r²SCAN+rVV10 gives fluorite CaF2 (111) deposited on monoclinic LaNbO4 (22-1) an ideal work of separation of 1.62 J/m², a shortest nearest-neighbour distance across the interface of 2.38 angstrom and an interface dipole Δ of -0.582 eV. r²SCAN gives tetragonal Ca2GaOY (P4/mmm, No. 123) an α_s (opaque sample) of 55 %, a visible light transmittance of a 10 nm film of 29 %, a spectral width of the hyperbolic regime of 0.00 eV and an avg. Im ε_inter for λ from 800 to 2500 nm of 16. Measurements on O3SnSr (Pnma) find a volume of 13.07 Å³/atom (diffraction). r²SCAN predicts that orthorhombic O3SnSr (Cmcm, No. 63) has a volume of 13.2 A^3/atom. r²SCAN gives cubic AlCr4CuS8 (F-43m, No. 216) (at a temperature of 600 K) a Λ_median of heat-carrying phonons of 100 nm, a median group velocity v_g of the heat carriers of 3.3 km/s and a median lifetime of heat-carrying phonons of 24 ps. r²SCAN gives orthorhombic Cu2GeS2Te (Imm2, No. 44) a lowest ω_opt(Γ) (< 0 if imaginary) of 66.77 cm^-1. r²SCAN+rVV10 predicts that melt-quenched amorphous Ba14.9Zr12.9La12.5O59.6 (remark: a learned potential made the glass; this method failed its lab check; its conductivities tend to be low) has a κ_AF(100 K) of 0.363 W m⁻¹ K⁻¹, a κ_AF(150 K) of 0.469 W m⁻¹ K⁻¹, a κ_AF(200 K) of 0.540 W m⁻¹ K⁻¹, a κ_AF(250 K) of 0.587 W m⁻¹ K⁻¹, a κ_AF(400 K) of 0.657 W m⁻¹ K⁻¹ and a κ_AF(500 K) of 0.676 W m⁻¹ K⁻¹. r²SCAN+rVV10 predicts that monoclinic MnMo2S2Se4 (Cc, No. 9) has a pressure derivative of the band gap of -36.2 meV/GPa, a calculated dE_g/d ln V of 1.31 eV, a calculated direct band gap deformation potential ∂E_g,dir/∂ln V of 1.91 eV, a log-log slope of magnetic moment versus volume of 0.38 and a hydrostatic bulk modulus of 36.2 GPa. SevenNet-l3i5 (machine-learned potential) gives orthorhombic Hf2PSc (Cmcm, No. 63) an E_f of -0.79 eV atom⁻¹. r²SCAN with hybrid band edges predicts that amorphous Ba0.6Si0.4O1.02N0.25/4H-SiC (remark: a learned potential made the glass; this method failed a lab check: barrier for electrons) has an electron barrier height of 0.701 eV. r²SCAN gives SnON (C2/m) a r²SCAN energy gap without spin-orbit interaction of 2.46 eV. r²SCAN gives cubic Au2BiY (Fm-3m, No. 225) a g(E_F) of 0.30 per eV per atom. r²SCAN+rVV10 predicts that triclinic C8H14AgNO5S (P-1, No. 2) has a volume of 9.0 A^3/atom. r²SCAN predicts that tetragonal Cu2SrTe2 (I4/mmm, No. 139) has a calculated electronic band gap of 0.70 eV. r²SCAN+rVV10 predicts that CaHfN2 (I41/amd) has a volume of 12.8 A^3/atom. r²SCAN gives IrPdB (P21/m) a spectral width of the hyperbolic regime of 0.00 eV and an avg. Im ε_inter for λ from 800 to 2500 nm of 30. HSE gives a Ge vacancy defect in ilmenite-type GeMgO3 (R-3, No. 148) a transition level ε(-3/-4) measured from the VBM of 3.73 eV and a transition level ε(-3/-4) measured down from the CBM of 2.20 eV. r²SCAN+rVV10 gives rhombohedral BaCuGeSr (R3m, No. 160) a volume of 34.6 A^3/atom. r²SCAN gives CaAl9Bi2Sb7Te (R3m) (temperature: 300) a c-axis lattice thermal conductivity at room temperature from the Boltzmann transport equation with r2SCAN of 4.20 W m⁻¹ K⁻¹. r²SCAN gives γ-BLiO2 a mean net atomic charge of Li from Bader analysis of 0.89 e, a mean net atomic charge of B from Bader analysis of 2.43 e and a mean net atomic charge of O from Bader analysis of -1.66 e. r²SCAN gives tetragonal AgCu2Pd (P4/mmm, No. 123) a magnitude of the Cu quadrupole coupling constant of 11.0 MHz, a maximum copper nuclear quadrupole resonance (NQR) frequency of 5.56 MHz, an EFG V_zz (Ag) of 4.78 ×10²¹ V/m² and an asymmetry parameter of the electric field gradient at Ag of 0.00. r²SCAN gives columbite-type CaNb2O6 a heat capacity per unit mass at room temperature of 0.533 J/(g K). r²SCAN predicts that orthorhombic Ag2CoY5 (Pbam, No. 55) has a plasma frequency ω_p of 2.03 eV, an rms Fermi velocity ⟨v_F²⟩^(1/2) of 2.24 ×10⁵ m/s, a product of resistivity and mean free path of 29.2 ×10⁻¹⁶ Ω m², a lowest plasma frequency ω_p of 1.41 eV, a largest principal plasma frequency of 2.83 eV and a ρλ product along the best axis of 16.1 ×10⁻¹⁶ Ω m². r²SCAN predicts that rhombohedral CaMgSc2Zn4 (R-3m, No. 166) has a reflectivity at 450 nm of 49 %, a reflectivity at 550 nm of 51 %, a reflectivity at 633 nm of 51 % and a reflectivity at 650 nm of 51 %. r²SCAN gives cubic BBrC3CsF9 (P2_13, No. 198) a C–F nearest-neighbor distance of 1.36 angstrom, a B–C nearest-neighbor distance of 1.63 angstrom, a B–Br nearest-neighbor distance of 2.05 angstrom and a Cs–F nearest-neighbor distance of 3.21 angstrom.